Computed values

formula; symmetry; case; functional; average volume per atom [Å³/atom]; observed
trigonal Cl8 Mg1 O6 Tb6; P-3m1, no. 164; -; r2SCAN+rVV10; 19.9; -
tetragonal Al1 B1 N2; P-4m2, no. 115; -2% (110) biaxial strain; DFT (PBEsol); 7.9; -
monoclinic As1 Ga1 Te1 Zn1; Cc, no. 9; -; r2SCAN+rVV10; 25.3; -
tetragonal Al1 Ge1 La1 Pt2; P4/nmm, no. 129; -; DFT (r2SCAN); 19.6; -
trigonal Mg1 O2 Zn1; P3m1, no. 156; -; PET-OMat-S (machine-learned potential); 12.3; -
trigonal Ag4 Ca1 Sn1 Te4; P-3m1, no. 164; -; HSEsol; 26.6; -
tetragonal La1 Li1 Si3; I4mm, no. 107; -; DFT (r2SCAN); 18.8; -
rhombohedral Al1 Ga1 H6; R-3, no. 148; -; DFT (r2SCAN); 8.5; -
tetragonal Al1 La2 Lu1; P4/mmm, no. 123; -; DFT (r2SCAN); 29.1; -
rhombohedral Ba1 O3 Se1; R3m, no. 160; -; DFT (r2SCAN); 16.8; -
CaAu5; P6/mmm; -; DFT (PBEsol); 20.1; -
tetragonal Cd2 Se1 Te1; P-4m2, no. 115; -; bond-order (force field); 30.6; -
rhombohedral H4 Li2 Sc1; R-3m, no. 166; -; DFT (r2SCAN); 9.3; -
cubic Be1 Ni1; Pm-3m, no. 221; -; PET-OMAD-S (machine-learned potential); 8.6; -
hexagonal F1 Na1; P63/mmc, no. 194; -; DFT (r2SCAN); 12.2; F1 Na1 (Fm-3m): volume 12.44 Å³/atom (303 K, diffraction)
monoclinic Bi1 Ga1 O3; Cm, no. 8; -; DFT (r2SCAN); 13.0; -
hexagonal P3 Sc7; P63mc, no. 186; -; DFT (PBEsol); 19.0; -
trigonal Al3 Ge1 Mg1 S5; P-3m1, no. 164; -; DFT (r2SCAN); 21.6; -
tetragonal Cs1 F6 Fe1 Ni1; P-4m2, no. 115; -; r2SCAN+U; 15.6; -
trigonal C1 Mo1 N1 Nb1; P3m1, no. 156; -; DFT (r2SCAN); 10.7; -
orthorhombic Ag2 I2 Te1 Zn1; Pmn21, no. 31; -; r2SCAN+rVV10; 32.0; -
HgAl2Te4; I-4; -; DFT (PBEsol); 31.7; -
monoclinic Ag1 Au1 Na4 P2; C2/m, no. 12; -; HSEsol; 21.1; -
Pt3PdGeSi3; Pm; +1.5% biaxial strain in the (010) plane; DFT (PBEsol); 15.4; -